Simulation summary

Q: What does HSE06 hybrid DFT give for the (110) face of Fe8Ba6S15 in I4/m, #87 (outermost layer S, subsurface Ba, from the bulk band edges)?
A: The surface IP is 4.66 eV.

Q: What does r2SCAN meta-GGA give for Ir4La9RbO24 in I4/m, #87?
A: The root mean square atomic displacement (O, ∥ c, 298 K) is 0.086 Å and the √⟨u_⊥c²⟩ of O at 298 K is 0.104 Å.

Q: What does r2SCAN + spin-orbit coupling give for AlZn2NaTe4 in I-42m, #121?
A: The valence-band split-off energy is 0.82 eV, the VB spin splitting is 0.00 meV, the valence-band linear Rashba/Dresselhaus spin-splitting coefficient is 0.14 eV Å, the conduction-electron spin splitting is 0.00 meV and the coefficient α of the linear-in-k spin splitting in the conduction band is 0.07 eV Å.

Task: estimate the DFT-LDA result for ordered GeTe0.25Se1.75 in P3m1, #156 (remark: doubtful: the cell and its end members may not have kept one structure).
Answer: energy of mixing ΔE_mix (reference states: GeTe2 and GeSe2, both in space group P-3m1) 16.54 meV/atom

Q: What does DFT (PBEsol) give for zincospiroffite (Zn2Te3O8)?
A: The a is 12.590 Å, the cell parameter along the b axis is 5.206 Å, the lattice constant c is 11.708 Å and the beta is 99.60 °.
In the lab, it shows a = 12.681, b = 5.2, c = 11.786 Å (single crystal, single-crystal X-ray diffraction, on the paper's own axes).

Task: estimate the r2SCAN+U shifted to the HSE06 gap result for Mg3Fe3P4O16 in P1, #1.
Answer: 589 nm refractive index along an indicatrix axis inclined at 26° to b 1.62, n at 589 nm along the indicatrix axis 26° from the crystallographic c axis 1.64 and n(589 nm) at 37° from the a axis 1.65

Task: estimate the r2SCAN meta-GGA result for InScF4 in C2/c, #15.
Answer: cell volume per atom 16.1 Å^3/atom

Q: What does r2SCAN+rVV10 shifted to the HSE06 gap give for C14H12O2Se in C2/c, #15?
A: The n∞ is 1.82, the optical permittivity ε_opt is 3.33, the n(589 nm) is 1.87, the Δn (long-wavelength limit) is 0.238, the birefringence value (Δn) at λ = 589 nm is 0.263 and the νd is 26.

Task: estimate the r2SCAN+rVV10 result for PuPmK2Te4 in P2/m, #10 (remark: 4f levels left out).
Answer: ΔE_hull 0.0 meV/atom, density 5.56 g/cm3 and non-4f contribution to the total magnetic moment 0.00 μB per formula unit

Q: What does r2SCAN meta-GGA give for CrCoN2 in R3m, #160?
A: The interband imaginary permittivity ε″ at 0.5 eV is 39, the interband imaginary permittivity ε″ at 0.75 eV is 14, the interband imaginary permittivity ε″ at 1 eV is 18, the interband imaginary permittivity ε″ at 1.25 eV is 22, the interband imaginary permittivity ε″ at 1.5 eV is 28 and the interband imaginary permittivity ε″ at 2 eV is 18.

Q: What does r2SCAN+U give for MnNiAg2O4 in P2/m, #10?
A: The number of electrons in occupied 2p states per O atom is 5.1 and the mean energy of the filled oxygen 2p states measured from the valence band edge is -4.11 eV.

Task: estimate the r2SCAN meta-GGA result for PtTmP in P-6m2, #187.
Answer: product of resistivity and electron mean free path along the least favourable axis 18.5 ×10⁻¹⁶ Ω m²